KGd(CO3)2 in R-3 by PBEsol ΔSCF, scaled to measurement → est. first 4f-to-5d transition energy of Ce(III) in absorption 3.79 eV
Cs2KLuH6 in Fm-3m by r2SCAN+U ΔSCF, scaled to measurement → est. first 4f-to-5d transition energy of Ce(III) in absorption 2.15 eV